{"compound": "HfIrAg", "space_group": "Cmcm", "method": "GGA-PBEsol", "volume [Å³ per atom]": 17}
{"compound": "Ag2PtIn", "space_group": "P4/mmm", "method": "r²SCAN", "real part of the dielectric function at 633 nm": -6.4, "optical dielectric constant (imaginary part, 633 nm)": 9.0}
{"compound": "lead chloride iodide", "space_group": "Pnma", "method": "r2SCAN+rVV10 and r2SCAN", "average LO phonon energy [meV]": 17}
{"compound": "V2Pd8Au", "space_group": "C2/m", "method": "r²SCAN", "bulk modulus B0 [GPa]": 176}
{"compound": "TaSiAs", "space_group": "P4/nmm", "experimental value": "TaSiAs (P4/nmm): highest zone-centre phonon = 420 cm⁻¹ (nanostructure, Raman)", "method": "PET-OMAD-S (machine-learned potential)", "remark": "without LO-TO splitting", "top zone-centre optical mode [1/cm]": 417}
{"compound": "Sr3BiP", "space_group": "Pnma", "method": "r2SCAN+rVV10 and r2SCAN", "conduction-band Fröhlich electron–phonon coupling constant": 0.802, "stabilisation energy of the electron polaron [meV]": 14, "m*_pol (electron) [m_e]": 0.17, "Fröhlich electron-phonon coupling parameter for holes": 1.52, "binding energy E_pol of a hole polaron [meV]": 27, "hole effective mass including the polaron correction [m_e]": 0.70}
{"compound": "rutile GeO2", "space_group": "P42/mnm", "system": "Si on Ge's site next to a vacancy of Ge", "method": "HSE", "remark": "Si_Ge–v_Ge(+2) can rearrange into a lower defect; Si_Ge–v_Ge can rearrange into a lower defect; shallow levels aren't counted", "highest stable charge state [e]": 2}
{"compound": "gold monosulfide", "space_group": "C2/m", "system": "-0.75% (100) biaxial strain", "method": "MS1", "calculated minimum direct band gap [eV]": 1.720}
{"compound": "Sr3InN3", "space_group": "P63/m", "method": "r²SCAN", "modulus of elasticity in shear [GPa]": 42.1, "Young's modulus of elasticity [GPa]": 105, "Poisson's ratio": 0.24, "density [g/cm^3]": 4.87, "bulk modulus B [GPa]": 67.7, "universal anisotropy": 0.01}
{"compound": "NbV2Ga", "space_group": "Fm-3m", "system": "(2 1 0) facet", "method": "r²SCAN", "surface energy per unit area [J m-2]": 2.5}
{"compound": "Pmmn Cu3Al(001)/Fm-3m KH(100)", "method": "r2SCAN+rVV10", "shortest interatomic distance across the interface [angstrom]": 1.74, "interfacial dipole energy [eV]": 3.91}
{"compound": "W3Mo", "space_group": "Fm-3m", "method": "r²SCAN", "optical reflectivity R at 450 nm [%]": 53, "optical reflectivity R at 550 nm [%]": 55, "optical reflectivity R at 633 nm [%]": 56, "optical reflectivity R at 650 nm [%]": 56}
{"compound": "vertical phosphorene/SnSe2 heterostructure of monolayers", "method": "HSE06 with r2SCAN's spin-orbit shift", "remark": "unreliable, as it has next to no gap", "calculated band gap of SnSe2 [eV]": 1.45, "calculated band gap of phosphorene [eV]": 1.55}
{"compound": "Cu4SnSb", "space_group": "F-43m", "system": "Sn-119 Mossbauer data", "method": "r²SCAN", "δ(Sn) relative to CaSnO3 or SnO2 [mm/s]": 2.47, "nuclear quadrupole splitting of Sn [mm/s]": 0.00}
{"compound": "CoHPO3·H2O", "space_group": "Ama2", "method": "r2SCAN+U+rVV10", "bulk modulus B0 [GPa]": 33}
{"compound": "MgIn4Bi3", "space_group": "P-1", "method": "r2SCAN+rVV10", "principal EFG component Vzz at the Mg site [×10²¹ V/m²]": -0.81, "asymmetry parameter η of the Mg EFG tensor": 0.50, "Mg quadrupolar coupling magnitude [MHz]": 3.91, "highest zero-field quadrupole resonance frequency of the Mg nuclei [MHz]": 1.12}
{"compound": "zinc tin antimonide", "space_group": "I-42d", "method": "r2SCAN+rVV10", "remark": "may be too low, without LO-TO splitting", "highest phonon frequency ω_max [1/cm]": 205}
{"compound": "TiRuNi2", "space_group": "P4/mmm", "method": "r²SCAN", "ρ(300 K) [uOhm cm]": 26}
{"compound": "tin(IV) iodate", "space_group": "P-1", "system": "substitutional antimony impurity at the tin site (Sb(Sn)), Δμ from equilibrium with the host's decomposition products", "method": "r2SCAN+rVV10 with HSE06 band edges", "energy of formation for net charge +1 with the electron chemical potential at the VBM [eV]": -1.72, "energy of formation for net charge -1 with the electron chemical potential at the VBM [eV]": 4.23}
{"compound": "NaAlH3BP2O10", "space_group": "C2/c", "method": "HSE", "calculated bandgap [eV]": 8.0}
{"compound": "C15H10N4O2", "space_group": "P-1", "method": "r2SCAN+rVV10", "electron density-of-states effective mass [m_e]": 11, "effective conduction band density of states (300 K) [cm⁻³]": 9e+20, "energy separation to the next conduction band [eV]": 0.05, "hole eff. mass [m_e]": 14, "m*_DOS,h [m_e]": 10, "effective density of states at the valence band edge at room temperature [cm⁻³]": 8e+20}
{"compound": "C12H16Br2CuN4O2", "space_group": "P-1", "method": "HSE", "calculated min. direct gap [eV]": 2.70}
{"compound": "Mg3Pd4In", "space_group": "I4/mmm", "method": "r²SCAN", "real part of the dielectric function at 633 nm": -8.3, "optical dielectric constant (imaginary part, 633 nm)": 5.7}
{"compound": "Cu4AlSi", "space_group": "Cmcm", "method": "r²SCAN", "unscreened intraband plasma energy [eV]": 7.00, "minimum Drude plasma frequency over polarization directions [eV]": 5.63, "energy of the lowest plasmon mode [eV]": 16.76, "localised surface plasmon Q factor (−ε1/ε2) for 633 nm light": 0.51, "solar absorptance αs (opaque) [%]": 27, "daylight transmittance of a 10 nm film [%]": 27}
{"compound": "Ca2PdZn2", "space_group": "Immm", "method": "r²SCAN", "remark": "without LO-TO splitting", "top zone-centre optical mode [1/cm]": 230}
{"compound": "Pu3HfO7", "space_group": "Cmcm", "method": "r2SCAN+U", "plutonium 6d occupation number per atom": 1.2, "band center ε_6d − E_VBM of occupied Pu states [eV]": -5.02, "plutonium 5f occupation number per atom": 5.0, "band center ε_5f − E_VBM of occupied Pu states [eV]": -1.56, "hafnium 5d occupation number per atom": 1.7, "band center ε_5d − E_VBM of occupied Hf states [eV]": -5.39}
{"compound": "Ag2AuAsSe4", "space_group": "I-4", "method": "r2SCAN+rVV10", "solar absorptance αs (opaque) [%]": 66, "daylight transmittance of a 10 nm film [%]": 49, "width of the hyperbolic region [eV]": 0.00, "average interband dielectric loss factor ε″ over the 800–2500 nm band": 12}
{"compound": "PaHCl6", "space_group": "P-1", "method": "r2SCAN+rVV10", "volume [Å³ per atom]": 26}
{"compound": "BaSrPbO4", "space_group": "Cmcm", "method": "r²SCAN", "convex hull distance ΔE_hull [meV atom⁻¹]": 54, "E_coh per atom [eV per atom]": 4.76, "density [g/cm^3]": 6.92, "formation energy with SOC [eV per atom]": -2.156}
{"compound": "Ce2PuTaN6", "space_group": "P21/c", "method": "r2SCAN shifted to the HSE06 gap", "refractive index in the long-wavelength limit": 3.51, "optical permittivity ε_opt": 12.3, "n(589 nm)": 4.15, "zero-frequency electronic birefringence Δn(0)": 0.193, "optical anisotropy Δn (589 nm)": 0.309, "direct absorption onset at α = 1 μm⁻¹ [eV]": 1.77}
{"compound": "YRuB", "space_group": "P-6m2", "method": "r²SCAN", "mean net atomic charge of Y from Bader analysis [e]": 1.70, "mean net atomic charge of Ru from Bader analysis [e]": -1.16, "mean net atomic charge of B from Bader analysis [e]": -0.54}
{"compound": "BeCN2", "space_group": "I-4m2", "method": "r²SCAN", "position of the strongest infrared absorption band [1/cm]": 2151, "integrated molar absorption coefficient of the strongest IR band [km/mol]": 2485, "total infrared absorption intensity [km/mol]": 5028, "highest polar LO phonon frequency [1/cm]": 2307}